DFT results

formula	symmetry	system	functional	remark	theoretical lowest direct band-gap energy E_dir [eV]	lab value
In3AsS3	Cm	-	M06-SX	-	1.449	-
ZrSn2S3Se3	P3m1	+1.5% uniaxial strain along [11-20]	SCAN+rVV10	-	1.492	-
SeO2 (selenium dioxide)	P4_2/mbc, #135	-2.4% strain applied along the [100] axis	vdW-DF3-opt1	-	3.738	-
Si2H4O2SSe	Pc, #7	-	DSH	-	5.748	-
Sn2HfS5Se	P3m1, #156	-	optPBE-vdW	-	1.188	-
YHSe2	P2_1/m, #11	-	N12-SX	-	2.998	-
CdBeSe2	P-4m2, #115	-	B3PW91	-	2.820	-
InNaTe2	C2, #5	-	DFT-LDA	-	0.473	-
SnGeSi4	Imm2	-	HSE06 hybrid DFT	-	0.892	-
MgHg2STe2	I-4m2, #119	-	HSE12	-	1.321	-
spinel magnesium orthosilicate	-	-	PBE0-1/3	-	8.651	Mg2SiO4 (forsterite, olivine, Pnma): band gap = 8.8 eV (approximate)
LiRbTeF6	P312, #149	-	HISS	-	5.857	-
KHS (potassium hydrosulfide)	Pmc2_1, #26	-	GW (G0W0 from r²SCAN)	-	5.853	-
X2 phase yttrium orthosilicate	-	under biaxial strain of +1% in the (010) plane	HSE06 hybrid DFT	-	6.458	unstrained Y2SiO5 (C2/c): optical gap = 6.69 eV (8 K)
AlGaInN3	P3m1, #156	under an applied pressure of 10 GPa	r2SCAN meta-GGA	-	1.349	-
CuLiAuPSe4	I-4, #82	-	SCAN0	-	2.390	-
ordered Cs1.5Na1.5As	P3m1, #156	-	PBE0	-	0.899	-
BiAcK2Te4	P2/m, #10	-	B3LYP	-	2.587	-
CdGe2O5	P-1, #2	-	DFT (PBEsol)	-	1.822	-
SnSe (tin selenide)	P3m1, #156	-	HSE06 hybrid DFT	doubtful	1.646	SnSe (orthorhombic (GeS-type, Pnma)): smallest direct gap = 1.07 eV (single crystal, 20 K, photoreflectance)
NaLi2AgI4	I-42m	-	WC	-	3.320	-
SrTiO3 (strontium titanate)	P2_1/m, #11	-	OFR2	-	4.240	SrTiO3 (perovskite, Pm-3m): smallest direct gap = 3.75 eV (ellipsometry)
ordered GaP0.5Sb0.5	Cm, #8	-	r²SCANh	-	1.169	-
Zn4SSe2Te	Amm2, #38	-	M05-2X	-	4.163	-
orthorhombic zinc germanium nitride	-	-	PBEsol+U	-	2.003	band gap = 3.2 eV (powder, diffuse reflectance at room temperature)
VMgPO2F8	Cm, #8	-	DD-RSH-CAM	-	8.302	-
LiZnP	F-43m	at 9 GPa	WC	-	2.076	-
C7H8Se	P21	at 0.5 GPa	HSE06+D3(BJ)	-	4.130	-
GaCd2LiTe4	I-42m, #121	under an applied pressure of 3 GPa	N12	-	1.444	-
Cu3Ag3P2S8	P1, #1	-	HSE06 hybrid DFT	-	2.615	Ag1.5Cu1.5PS4 (alloy, Pmn21): band gap = 2.37 eV (diffuse reflectance)
ScInGaN3	P3m1	at 3 GPa	SCAN0	-	3.978	-
Sn3S4Se2	-	freestanding sheet	HSE06@PBE	-	1.680	-